perovskite potassium magnesium fluoride in Pm3̄m; LDA; G (polycrystalline average) 53.7 GPa; isotropic modulus of elasticity E 133 GPa; ν (polycrystalline) 0.242; elastic stiffness constant C11 167 GPa; elastic stiffness constant C12 45.8 GPa; elastic stiffness constant C13 45.8 GPa; vs observed: shear modulus 47 GPa (cubic perovskite), Poisson's ratio 0.234 (perovskite, single crystal, 298 K, Hill average of single-crystal constants, ultrasonic pulse), C11 138 GPa, C12 44.1 GPa (298 K, ultrasonic pulse superposition)
La₂WN₄ in Fddd, T/K = 600; r²SCAN; frequency ω at which the normalized cumulative κL of 100 nm grains reaches 50% 62 cm⁻¹; frequency ω at which the normalized cumulative κL of 100 nm grains reaches 90% 219 cm⁻¹
TiPt₅P in P4/mmm, applied [110]–[001] shear of +1.5%; r²SCAN; lowest zone-centre optic mode frequency (negative when imaginary) 69.31 cm⁻¹
CuCrO2 in R-3m; B3LYP, Reuss's bound, as under hydrostatic pressure; bulk modulus B 153 GPa; vs observed: bulk modulus 156.7 GPa (powder, high-pressure X-ray diffraction)
TaV₂W₂Si₁₀ in I4/mmm; r²SCAN; heat of formation -0.36 eV/atom
HfSn₂S₆ in R3̄; r2SCAN+D3(BJ) (remark: without LO-TO splitting); highest phonon wavenumber at q = 0 (without LO–TO splitting) 331 cm⁻¹
potassium sulfate in Pnma; PBE+D3; elastic stiffness constant C33 57.1 GPa; elastic stiffness constant C44 11.7 GPa; elastic stiffness constant C66 19.2 GPa
Ag₃PSe₄ (010) [Pmn2₁]/KLuS₂ (0001) [R3̄m]; r2SCAN+rVV10 with HSE06 band edges; valence band offset (film relative to the substrate) -1.25 eV; conduction band offset (film relative to the substrate) -3.20 eV
amorphous tantalum-oxygen (28.6 at.% Ta and 71.4 at.% O), P_Ta, mean across sites; HSE06 (remark: this method failed its lab check; a learned potential made the glass; only 1 of 6 sites gave a value); Anderson effective correlation energy U for the -1 charge state -1.71 eV
Pd₇Sn in Fm3̄m; r²SCAN; atomic volume 15.5 Å³ per atom
HfTiCo₂Cu₂Al₂ in P4̄m2; r²SCAN; principal EFG component Vzz at the Hf site -1.82 ×10²¹ V/m²; Hf-site field-gradient asymmetry parameter 0.50; Hf NQCC (absolute value) 149 MHz; maximum hafnium nuclear quadrupole resonance (NQR) frequency 31.0 MHz; principal EFG component Vzz at the Ti site 0.62 ×10²¹ V/m²; Ti-site field-gradient asymmetry parameter 0.00
HfVNi₄ in Pmmn, in the VMoNi₄ lattice; HSE06; computed band-gap energy 0.00 eV
CsC₆ in P6₃/mmc; r²SCAN; heat of formation -0.07 eV/atom
Sc₂PBr₂ in P3̄m1; r2SCAN+rVV10; mean Bader effective charge QB of Sc 1.69 e; mean Bader effective charge QB of P -1.93 e; mean Bader effective charge QB of Br -0.73 e
BaSrSiS₄ (001) surface in P2₁/m, top layer Ba, then S; r2SCAN+rVV10; outward displacement of the outermost Ba atoms relative to the slab centre -0.33 Å
MnFeRu2 in P4/mmm; r²SCAN; single-crystal elastic constant C11 387 GPa; single-crystal elastic constant C12 81.3 GPa; single-crystal elastic constant C13 184 GPa; single-crystal elastic constant C33 281 GPa; single-crystal elastic constant C44 159 GPa; single-crystal elastic constant C66 58.5 GPa